Calculated properties

With r²SCAN+rVV10, we obtain for Ta2B2O7(C2O4) in Amm2 an E_f of -2.3 eV atom⁻¹. With r2SCAN, we obtain for the lithium aluminum hydride LiAlH4 in I-4 a highest Γ-point phonon frequency without LO–TO splitting of 1897 cm^-1, a frequency of the most intense Raman mode in the 120–400 cm⁻¹ range of 382 cm^-1, a Raman efficiency of the most intense line between 120 and 400 cm⁻¹ of 22.3 10⁻⁹ per cm and steradian, a Raman efficiency summed over all non-longitudinal modes between 120 and 400 cm⁻¹ of 36.5 10⁻⁹ per cm and steradian and an area of the most intense Raman band in the 120–400 cm⁻¹ range as a percentage of the full-spectrum area of 4 %. As measured, LiAlH4 (alpha, monoclinic, P21/c) has a highest zone-centre phonon of 1829 cm⁻¹ (powder, 300 K, Raman spectroscopy). Calculations on cubic GaP (-1.5% biaxial strain in the (001) plane) with r2SCAN yield a volume of 20 Å³/atom. In the lab, unstrained GaP (F-43m) shows a volume of 20.24 Å³/atom (diffraction). With PBEsol, we obtain for the Mg-Au-Ga compound MgAuGa4 in I4/mcm a ρ_calc of 7.60 g/cc and a density of states at the Fermi level of 0.32 per eV per atom. With r²SCAN+rVV10, we obtain for the zirconium chloride ZrCl3 in P3112 a maximum magnetic moment on an individual atom of 0.48 μB, a J_s of 0.00 T and a min(E_non-FM) − E_FM of -4 meV per magnetic atom. Calculations on Hg3SeS2 in C2 with r²SCAN+D4 yield a ρ_calc of 8.17 g/cc and a decomposition energy (negative if stable) of 4 meV/atom. With r2SCAN, we obtain for the rubidium aluminum molybdenum oxide RbAlMo2O8 in P-3 a shear modulus of 21.6 GPa and a Young's modulus of 45 GPa. Calculations on Al3BN2P2 in P-4m2 (+2.4% uniaxial strain along [001], other dimensions held) with r2SCAN yield a mean NN distance of 1.971 Å, a shortest N nearest-neighbour distance of 1.946 Å and a maximum first-shell N–neighbour separation r_max of 1.962 Å. With r²SCAN+rVV10, we obtain for BaAg2SiTe4 in I-42m a ρ_calc of 5.88 g/cc and a cohesive energy of the solid of 3.54 eV atom⁻¹. With PBEsol+DMFT at 600 K, paramagnetic, we obtain for 4H hexagonal perovskite BaCrO3 an effective mass enhancement from dynamical mean-field theory of 3.6, a DMFT Sommerfeld coefficient per mole of formula units of 29.3 mJ/(mol K²), a highest DMFT-calculated instantaneous local moment along the quantization axis of 2.31 μB, a largest long-lived local moment along one axis in paramagnetic DMFT of 1.7 μB and a band gap of the paramagnetic state from DMFT of 0.0 eV. With r2SCAN, we obtain for the sodium calcium lead oxide Na2CaPbO4 in C2/m a relative mass loss Δm/m_0 for the first O2 release step of 4.5 %. With PBE, we obtain for Fe on the Mo site in 2H-MoS2 in P63/mmc (1 in 8) (remark: doubtful: it includes the strain energy of another functional's geometry) a substitutional energy of 2.8 eV. With PBEsol, we obtain for hcp Y in P63/mmc (at 1.5 GPa) an intrinsic resistivity at 300 K of 53 uOhm cm. As measured, Y (hcp, P63/mmc) at ambient pressure has a resistivity of 57 μΩ cm (293 K). With PBEsol, we obtain for Na in C2/m a total EPC strength λ of 0.191 and an average distance an electron travels between collisions at 300 K of 39.15 nm. Measurements on Na (Im-3m) find an electron–phonon coupling constant of 0.16 (recommended thermodynamic lambda). Calculations on the Zr-Ag-In compound Zr2AgIn in P4/mmm with the RPA on formation and cohesion (on PBEsol's orbitals) (remark: from hcp Zr and fcc In) yield an ACFDT-RPA formation energy of -0.24 eV atom⁻¹. Calculations on a (010)-oriented surface of Fe-Co-Pd-Ni compound Fe3CoPdNi in Amm2 (5.5 Å film) with AM05 yield a vacuum work function of 4.4 eV. With r2SCAN, we obtain for Mg2SnS4 in I-4 a m_e* of 0.37 m0. Calculations on high-pressure clinoenstatite (MgSiO3) in C2/c with HSE06 yield a magnetization M of 0.0 μB per atom. Calculations on the potassium zinc antimonide KZnSb in P63/mmc with HSE06 yield a calculated band gap E_g of 1.3 eV. With r²SCAN+rVV10, we obtain for the sodium beryllium bromide NaBeBr3 in C2/c a static dielectric constant of 6. With r2SCAN, we obtain for Cr2S3 in Fddd an E_f of -1.0 eV atom⁻¹. Measurements on Cr2S3 (phase not stated) find a formation enthalpy of -110 kcal/mol (298 K). Calculations on the calcium platinum silicide CaPtSi in P213 with r2SCAN yield a magnetization M of 0.0 μB per atom. Calculations on the scandium indium nitride ScInN2 in P3m1 with PET-OMat-S (machine-learned potential) yield a lowest q = 0 optical phonon frequency ν_opt (minus sign if imaginary) of 77.35 cm^-1. With PBEsol, we obtain for the indium gallium arsenide InGa2As3 in I-4m2 an E_f of -0.3 eV atom⁻¹. With PET-OMAD-S (machine-learned potential), we obtain for Ti2VCN2 in I4mm a C44 of 139.1 GPa, an isotropic Poisson ratio (VRH) of 0.244, a polycrystalline P-wave velocity of 9.349 km s⁻¹, a shear sound speed (polycrystalline) of 5.436 km s⁻¹ and a θ_D^el of 857.6 K. Calculations on the cesium potassium hafnium oxide CsKHfO3 in Cmcm with r2SCAN yield an E_f of -2.7 eV atom⁻¹. Calculations on the rubidium potassium bismuth bromide Rb2KBiBr6 in Fm-3m with r²SCAN+rVV10 yield a volume of 40 Å³/atom. Calculations on half-Heusler GdAuPb with r2SCAN yield a shear modulus of 36 GPa and a Young's modulus of 94 GPa. With r²SCAN+rVV10, we obtain for the aluminum iodide AlI3 in P21/c a volume of 41 Å³/atom. In the lab, AlI3 (P21/c) shows a volume of 41.17 Å³/atom (diffraction). With r2SCAN, we obtain for chalcopyrite CuGaTe2 (temperature: 300) a r2SCAN Boltzmann-transport lattice thermal conductivity κ_l along the best-conducting direction at 300 K of 11.79 W/(m·K), a directionally averaged lattice thermal conductivity κ_l at 300 K for a monoisotopic composition (Peierls–Boltzmann equation, r2SCAN) of 12.01 W/(m·K), a proportion of heat-carrying phonon scattering due to four-phonon interactions in an r2SCAN BTE calculation at 300 K of 15 % and a κ-weighted median phonon MFP (r2SCAN, BTE, 300 K) of 177.2 nm. Calculations on ZnTe in F-43m (+1% biaxial strain in the (001) plane, other dimensions held) with LDA yield a directionally averaged hole effective mass (harmonic mean) of 0.174 m0, a strain-induced change in total energy of 2.002 meV/atom and a direction-averaged in-plane stress σ_ip (positive for tension) of 1.168 GPa. Measurements on unstrained ZnTe (zinc blende, F-43m) find a hole mass of 0.6 m_e (single value). Calculations on the Li-Mg-Pd compound Li2MgPd3 in P-3m1 with r2SCAN yield an E_f of -0.4 eV atom⁻¹.